Simulation summary

DFT (PBEsol) run on Br3 I1 Na4 (Pm-3m, #221) finished: CBM effective mass = 0.30 mₑ
r2SCAN+rVV10 run on Fr6 Pt1 S2 (P-3m1, #164) finished: ρ = 6.41 g/cc, ΔE vs. competing phases = 41 meV atom⁻¹
DFT (r2SCAN) run on Eu1 H2 O2 (P-3m1, #164) (remark: the magnetic order is undecided) finished: largest local moment = 6.71 μB, Js = 1.29 T, Fermi-level spin polarization magnitude = 93 %, energy of the lowest non-ferromagnetic order relative to the ferromagnetic state = 3 meV per magnetic atom
DFT (PBE) run on B1 La1 Os1 (P4/nmm, #129) finished: ρ = 8.75 g/cc, ΔE vs. competing phases = 121 meV atom⁻¹, cohesive energy Ec = 6.55 eV atom⁻¹, total DOS at the Fermi energy = 1.06 per eV per atom
r2SCAN+rVV10 run on Br1 Rh1 Te1 (C2/m, #12) finished: enthalpy of formation = -0.54 eV atom⁻¹
DFT (r2SCAN) run on Cu2 Nb1 Ti1 (Pmmm, #47) finished: VRH Poisson's ratio = 0.366, polycrystalline longitudinal sound velocity = 5.264 km/s, aggregate shear-wave velocity VS = 2.422 km/s, Debye temperature ΘD from the average sound velocity = 334.2 K
r2SCAN+rVV10 run on Br4 Cs2 I2 Sn1 (P42/mnm, #136) finished: enthalpy of formation = -1.32 eV atom⁻¹
PBE0@PBE run on t-HfO2, Si_Hf, under +3% of biaxial strain in the (001) plane, 12.5% Si finished: computed widest DOS gap near the Fermi level EF = 6.466 eV, computed gap between the highest occupied and lowest unoccupied levels = 6.466 eV [observed: HfO2 (phase not stated): band gap = 6.0 eV (gate oxide)]
DFT (r2SCAN) run on Cr1 Mn2 P3 Rb3 (Cmme, #67) finished: mean atomic volume = 24.8 Å3/atom
hybrid DFT (HSE06) run on C2 Cu1 Rb1 (P63/mmc, #194) finished: computed VBM–CBM gap = 3.53 eV
hybrid DFT (HSE06) run on Ag1 F3 K1 (Pnma, #62) finished: computed smallest valence-to-conduction band separation at the same k-point = 2.06 eV, ρ = 4.08 g/cc, ΔE vs. competing phases = -11 meV atom⁻¹
DFT (PBEsol) run on zinc-blende ZnSe (F-43m), +1.5% biaxial strain in the (001) plane finished: ρ = 5.289 g/cc, mean distance to the closest neighbouring atom = 2.451 angstrom, shortest Se–neighbor distance in the first coordination shell = 2.451 angstrom, longest Se–neighbour distance in the first coordination sphere = 2.451 angstrom, out-of-plane strain normal to (001) = -1.815 % [observed: unstrained ZnSe (zincblende, F-43m): density = 5.262 g/cm³]
DFT (r2SCAN) run on γ-TiCu finished: mean atomic volume = 14.1 Å3/atom [observed: volume = 14.22 Å³/atom (diffraction)]
PET-OMAD-S (machine-learned potential) run on Ge2 Sn1 Ta1 (P3m1, #156) finished: lowest zone-centre optic mode frequency (negative when imaginary) = 21.10 cm⁻¹
r2SCAN+rVV10 run on S6 Sn2 Zr1 (C2/m, #12) finished: ρ = 4.15 g/cc, ΔE vs. competing phases = 44 meV atom⁻¹, cohesive energy Ec = 4.39 eV atom⁻¹
DFT (PBEsol) run on As2 Cd2 Sr1 (P-3m1, #164) (remark: without LO-TO splitting) finished: maximum zone-center phonon frequency (no LO-TO splitting) = 169 cm⁻¹
DFT (r2SCAN) run on Cu1 Ga1 Li1 Zn1 (F-43m, #216) finished: ρ = 6.58 g/cc, cohesive energy Ec = 2.66 eV atom⁻¹, total DOS at the Fermi energy = 0.214 per eV per atom
DFT (r2SCAN) run on rock-salt TiN (Fm-3m, #225) finished: bulk modulus = 298 GPa [observed: bulk modulus = 277 GPa]
DFT (r2SCAN) run on rock-salt ScS (Fm-3m), at 4 GPa finished: electron-phonon coupling parameter = 0.804, electronic MFP λe (T = 300 K) = 3.133 nm [observed: ScS (rocksalt, Fm-3m) at ambient pressure: electron–phonon coupling constant = 0.61 (ceramic, by McMillan's formula, specific heat with McMillan formula)]
SCAN run on hexagonal GaP finished: computed VBM–CBM gap = 1.68 eV [observed: GaP (P63mc): band gap = 2.19 eV (nanostructure, film, 10 K, photoluminescence excitation)]
DFT (PBE) run on Cd1 Co2 Fe1 (Fm-3m, #225) finished: magnetic moment = 1.35 μB/atom
r2SCAN+rVV10 run on Hg1 Se1 (R-3, #148) finished: ρ = 7.19 g/cc, ΔE vs. competing phases = 96 meV atom⁻¹, cohesive energy Ec = 1.88 eV atom⁻¹ [observed: Hg1 Se1 (F-43m): cohesive energy = 1.82 eV per atom (298 K); Hg1 Se1 (tiemannite, F-43m): density = 8.26 g/cm³ (given as specific gravity of mineral)]
GFN1-xTB (tight binding) run on hcp Ti, at 12 GPa finished: lowest zone-centre optic mode frequency (negative when imaginary) = 157.8 cm⁻¹
DFT (r2SCAN) run on H2 Hg1 La1 Ni1 (P63/mmc, #194) finished: enthalpy of formation = -0.47 eV atom⁻¹
r2SCAN+rVV10 run on As2 F3 Mn2 Ta1 (Cm, #8) finished: mean atomic volume = 16.2 Å3/atom
r2SCAN+rVV10 run on TaReTe4 (Pmma) finished: computed VBM–CBM gap = 0.46 eV
r2SCAN+rVV10 run on Be1 Li1 N1 (P21/c, #14) finished: magnetic moment = 0.00 μB/atom
DFT (PBE) run on Ir1 Li3 Tm2 (P4/mmm, #123) finished: ρ = 7.04 g/cc, ΔE vs. competing phases = 111 meV atom⁻¹, total DOS at the Fermi energy = 0.65 per eV per atom
rev-vdW-DF2 run on C4 Ta2 Ti1 V1 (P2/m, #10), -2% biaxial strain in the (010) plane finished: computed VBM–CBM gap = 0.00 eV
DFT (PBEsol) run on Al1 Na1 Si1 (P4/nmm, #129), at 4 GPa (remark: without LO-TO splitting) finished: maximum zone-center phonon frequency (no LO-TO splitting) = 425 cm⁻¹
DFT (PBEsol) run on Ni2 Zn1 Zr1 (P63/mmc, #194) finished: computed VBM–CBM gap = 0.00 eV
DFT (PBE) run on AlSbO4 (Pnc2) finished: ρ = 5.63 g/cc, ΔE vs. competing phases = 34 meV atom⁻¹, cohesive energy Ec = 5.10 eV atom⁻¹